Calculated properties

r2SCAN meta-GGA predicts that tetragonal AgGa2Mn [P4/mmm, #123] has a bulk modulus B of 88 GPa.

r2SCAN meta-GGA predicts that A-site-ordered spinel Cr4CuInS8 has a bulk modulus B of 92 GPa.

r²SCAN+rVV10 gives tetragonal AsCuGa2Te2 [I-4m2, #119] a bulk modulus B of 63 GPa.

r2SCAN meta-GGA gives tetragonal Al4Au3Ca2Zn [P-4m2, #115] a bulk modulus B of 85 GPa.

r2SCAN meta-GGA gives Ir5Sn6Bi [I4mm] a bulk modulus B of 151 GPa.

MACE-MPA-0 (machine-learned potential) predicts that monoclinic CoNi3V2 [C2, #5] has a bulk modulus B of 209 GPa.

Experiment gives O4SnW (Pnna) a bulk modulus of 73.6 GPa (synchrotron powder XRD in a diamond-anvil cell). r2SCAN meta-GGA predicts that orthorhombic O4SnW [Pnma, #62] has a bulk modulus B of 11 GPa.

r2SCAN meta-GGA predicts that orthorhombic BaCeO3 [Imma, #74] has a bulk modulus B of 119 GPa.